{"compound": "ferroelectric orthorhombic hafnia", "system": "complex of a F substitutional on O and H in an interstitial position", "method": "hybrid DFT (HSE06)", "metastable (-/2-) charge transition level above the VBM [eV]": 5.05, "metastable (-/2-) charge transition level below the CBM [eV]": 1.04}
{"compound": "Ca₈PdN₄", "space_group": "F4̄3m", "method": "DFT (r2SCAN)", "main component Vzz of the EFG tensor at Pd [×10²¹ V/m²]": 0.00, "main component Vzz of the EFG tensor at N [×10²¹ V/m²]": -0.71, "η of the EFG at N": 0.00, "N quadrupolar coupling constant CQ (absolute value) [MHz]": 0.351, "highest ν_NQR(N) [MHz]": 0.263}
{"compound": "Pd₅Sn₇", "space_group": "I4mm", "method": "DFT (r2SCAN)", "average Bader volume of Pd [Å³]": 19.6, "average Bader volume of Sn [Å³]": 22.2}
{"compound": "ScZrSi", "space_group": "P6̄2m", "method": "DFT (r2SCAN)", "number of electrons in occupied 3d states per Sc atom": 1.9, "normalized first moment of the occupied Sc 3d projected density of states about EF [eV]": -1.39, "number of electrons in occupied 4d states per Zr atom": 3.1, "normalized first moment of the occupied Zr 4d projected density of states about EF [eV]": -1.37, "number of electrons in occupied 3p states per Si atom": 3.2, "normalized first moment of the occupied Si 3p projected density of states about EF [eV]": -2.40}
{"compound": "cubic NaBr(110)/tetragonal AlInAs₂(112) [zincblende (110)] stack, fit 3", "method": "r2SCAN+rVV10", "work of separation W_sep [J/m^2]": 0.689, "shortest interfacial contact distance [angstrom]": 2.57, "potential step due to the interface dipole [eV]": -1.34}
{"compound": "Ta2CrRuN2", "space_group": "P4mm", "method": "hybrid DFT (HSE06)", "cell volume per atom [Å3/atom]": 11.3}
{"compound": "RbNdCr₂O₈", "space_group": "P3̄m1", "method": "hybrid DFT (HSE06)", "remark": "4f levels left out", "computed direct gap Eg^dir [eV]": 4.08}
{"compound": "CsCo₂As₂", "space_group": "I4/mmm", "method": "DFT (r2SCAN)", "total magnetic moment per atom [μ_B/atom]": 0.00}
{"compound": "antiperovskite manganese nickel nitride", "space_group": "Pm3̄m", "method": "DFT (PBEsol)", "electron-phonon resistivity at 300 K [μΩ-cm]": 180.0}
{"compound": "YbMg₂RuH₈", "space_group": "P3̄m1", "method": "DFT (r2SCAN)", "average Bader volume of Yb [Å³]": 16.7, "average Bader volume of Mg [Å³]": 5.5, "average Bader volume of Ru [Å³]": 17.2, "average Bader volume of H [Å³]": 8.4}
{"compound": "ScSiH", "space_group": "Cmcm", "system": "(021) surface plane", "method": "DFT (r2SCAN)", "electron work function [eV]": 4.56}
{"compound": "K₂SnBr₄", "space_group": "C2/m", "method": "G0W0+BSE", "Eb^exc of the direct-exciton ground state [eV]": 0.623, "optical gap (lowest bright exciton) [eV]": 3.348, "589 nm refractive index with excitonic contributions included": 2.055}
{"compound": "Ag2HgGeSSe3", "space_group": "Cm", "system": "-0.5% biaxial strain in the (001) plane", "method": "DFT (r2SCAN)", "lowest q = 0 optical phonon frequency ν_opt (minus sign if imaginary) [cm-1]": 17.66}
{"compound": "La₄PtS₇", "space_group": "C2/m", "method": "DFT (r2SCAN)", "modulus of rigidity [GPa]": 24.8, "elastic modulus (E) [GPa]": 66.2, "Poisson ratio (ν)": 0.33, "theoretical density [g cm⁻³]": 5.41, "B [GPa]": 63.3, "A^U": 2.1}
{"compound": "ilmenite-type zinc metatitanate", "space_group": "R3̄", "system": "F substitutional on O", "method": "r2SCAN with HSE06 band edges", "remark": "further charges may be stable", "zero-phonon line energy E_ZPL for capture of a hole by the defect with charge 0 [eV]": 3.88, "E_rel (h⁺ capture at q = 0) [eV]": 0.84, "average phonon energy for hole capture in charge state 0 [meV]": 68, "S (Huang–Rhys, lower bound) for h⁺ capture at q = 0": 12.4, "classical hole capture barrier from the configuration coordinate diagram (initial charge 0) [eV]": 2.74, "peak photon energy emitted if hole capture by the 0 charge state is radiative [eV]": 3.04}
{"compound": "YNi₄Rh₂", "space_group": "I4/mmm", "method": "DFT (r2SCAN)", "minimum Ni–Ni interatomic distance [angstrom]": 2.37, "minimum Rh–Rh interatomic distance [angstrom]": 2.51, "nearest-neighbour bond length d(Y–Ni) [angstrom]": 2.69}
{"compound": "Sr₂TaMoO₆", "space_group": "Fm3̄m", "method": "r2SCAN+U", "main component Vzz of the EFG tensor at O [×10²¹ V/m²]": 2.05, "η of the EFG at O": 0.11, "O quadrupolar coupling constant CQ (absolute value) [MHz]": 1.27, "highest ν_NQR(O) [MHz]": 0.379}
{"compound": "NbCr₂", "space_group": "P6₃/mmc", "method": "DFT (r2SCAN)", "cell volume per atom [Å3/atom]": 13.7, "observed": "NbCr2 (Fd-3m): volume = 14.13 Å³/atom (diffraction)"}
{"compound": "WRu₄Al₃", "space_group": "I4/mmm", "method": "DFT (r2SCAN)", "modulus of rigidity [GPa]": 137, "elastic modulus (E) [GPa]": 349, "Poisson ratio (ν)": 0.27, "theoretical density [g cm⁻³]": 10.2, "B [GPa]": 252, "A^U": 0.01}
{"compound": "La2AuSn", "space_group": "Amm2", "method": "DFT (r2SCAN)", "mean ε2 over 800–2500 nm (interband only, no Drude term)": 24}
{"compound": "ScIn₂BN₄", "space_group": "R3m", "method": "hybrid DFT (HSE06)", "cell volume per atom [Å3/atom]": 12.9}
{"compound": "Ca₂Ag₅Zn₄", "space_group": "Immm", "method": "DFT (r2SCAN)", "hyperbolic bandwidth [eV]": 0.00, "mean ε2 over 800–2500 nm (interband only, no Drude term)": 39}
{"compound": "trigonal HfSe₂(0001)/GaSe(0001) [P6̄m2] stack", "method": "r2SCAN+rVV10", "work of separation W_sep [J/m^2]": 0.288, "shortest interfacial contact distance [angstrom]": 3.84, "potential step due to the interface dipole [eV]": 0.0401}
{"compound": "MgHgZn₂Te₄", "space_group": "R3m", "method": "DFT (PBEsol)", "bulk modulus K [GPa]": 43}
{"compound": "Ni9Pd2B10", "space_group": "C2/m", "method": "DFT (r2SCAN)", "formation energy [eV/atom]": -0.22}
{"compound": "MoNiB₂", "space_group": "Pnma", "system": "(001) surface plane, thickness t = 8.9 Å", "method": "DFT (r2SCAN)", "computed Eg [eV]": 0.00}
{"compound": "PbGe₃", "space_group": "P4̄m2", "method": "r2SCAN+rVV10", "theoretical density [g cm⁻³]": 6.60, "energy relative to competing phases [meV atom⁻¹]": 189, "cohesive energy Ec [eV/atom]": 3.63, "DOS at EF [per eV per atom]": 0.07}
{"compound": "TmRuB₂", "space_group": "Pnma", "method": "DFT (r2SCAN)", "remark": "metallic, and in good metals electrons carry most of the heat", "K/μ": 1.66, "longitudinal speed of sound [km s⁻¹]": 6.02, "speed of sound (transverse waves) [km s⁻¹]": 3.48, "average speed of sound [km s⁻¹]": 3.86, "Debye characteristic temperature [K]": 502, "minimum phonon thermal conductivity [W m-1 K-1]": 1.4}
{"compound": "Y3Ir2PdIn2Sn", "space_group": "Amm2", "system": "(010) surface, ending in YPdSn over In and, on the other side, ending in In over Ir", "method": "DFT (r2SCAN)", "mean surface energy γ [J/m^2]": 1.30, "tensile surface stress averaged over both faces and all in-plane directions [N/m]": 1.2}
{"compound": "MgScCu₂", "space_group": "P6₃/mmc", "method": "DFT (r2SCAN)", "formation energy [eV/atom]": -0.19}
{"compound": "Sr₃LuFeO₆", "space_group": "R3̄c", "method": "r2SCAN+U", "valence-band hole effective mass within the ab plane [m₀]": 29, "hole effective mass along the c axis [m₀]": 12}
{"compound": "CaAgGaF6", "space_group": "P-31c", "method": "DFT (r2SCAN)", "energy above the hull (EAH) [meV atom⁻¹]": 54, "cohesive energy Ec [eV/atom]": 4.38, "theoretical density [g cm⁻³]": 4.23}